MnNiRhSn in F-43m
functional: r²SCAN
Mn–Ni nearest-neighbor distance: 2.67 Å
Mn–Rh nearest-neighbor distance: 2.67 Å
Ni–Sn nearest-neighbor distance: 2.67 Å

O9Ru3Sr in P21/m, at 300 K
functional: r²SCAN
3rd-order/2nd-order force ratio in percent for thermal displacements with classical statistics: 17
percent 4-phonon contribution to τ⁻¹ of heat-carrying phonons: 5
wave-like tunneling share of κL in percent: 9

BaBi2CaMg in Cmc21
functional: r²SCAN
powder SHG coefficient: 29.2 pm/V
maximum SHG coefficient d for parallel pump and harmonic polarizations: 59.2 pm/V
Miller's delta: 0.032 pm/V

Cd3BeS4 in I-42m
functional: r²SCAN
remark: signs depend on the cell's orientation
piezoelectric matrix element e14 (stress-charge form): -0.26 C/m2
piezoelectric matrix element e36 (stress-charge form): -0.21 C/m2

tin(II) telluride in I4/m
functional: r²SCAN+rVV10
computed energy gap: 0.63 eV
measured: SnTe (rock salt, Fm-3m): band gap 0.18 eV

Ba2Bi4Sb in I4/mmm
functional: r²SCAN+rVV10
formation energy: -0.58 eV per atom

Ir12Mg2Si7 in P-6
functional: r²SCAN
worst-axis ρ0λ: 159 ×10⁻¹⁶ Ω m²

Co2PdTa in P4/mmm
functional: r²SCAN
real part of the dielectric constant at a wavelength of 633 nm: 20
ε2 at 633 nm: 55

CuAuO2 in R-3m
functional: r²SCAN
average partial charge on copper by Bader partitioning: 1.39 e
average partial charge on gold by Bader partitioning: 0.55 e
average partial charge on oxygen by Bader partitioning: -0.97 e

Cd3Cl8Na2 in C2/m
functional: HSE06
computed energy gap: 5.07 eV

ZrIr in P21/m
functional: r²SCAN
ε2^inter(3 eV): 17
ε2^inter(5 eV): 15

ordered Hf0.5Zr0.5O2 in P-4m2
functional: r²SCAN
stiffness matrix element C11: 385 GPa
stiffness matrix element C12: 237 GPa
stiffness matrix element C13: 67.0 GPa
stiffness matrix element C33: 307 GPa
stiffness matrix element C44: 18.3 GPa
stiffness matrix element C66: 178 GPa

AgGa2Sc4Zn in R-3m, Ta on the Sc site (TaSc) (8-fold site), 1 in 16
functional: HSE06
density of states within about 0.4 eV of the Fermi energy: 0.464 states/eV per atom

hexagonal Sc3In in P63/mmc
functional: r²SCAN
longitudinal velocity of sound: 5.27 km/s
transverse speed of sound: 3.09 km/s
ΘD: 357 K
measured: Debye temperature 343 K (from elastic constants, sound velocity)

BFeH5NO9P2 in P21/c
functional: r²SCAN+U
energy above the convex hull: 0.0 meV atom⁻¹
theoretical density: 2.60 g cm⁻³
measured: density 2.628 g/cm³ (monoclinic, calculated from X-ray cell)

Ba3Br8Eu in I4/mmm
functional: r²SCAN+rVV10
Ba 5p orbital occupancy per atom: 6.0
occupied Ba 5p band centre relative to the VBM: -14.31 eV
Eu 5d orbital occupancy per atom: 1.1
Eu 4f orbital occupancy per atom: 7.0
occupied Eu 4f band centre relative to the VBM: -0.08 eV
Br 4p orbital occupancy per atom: 5.7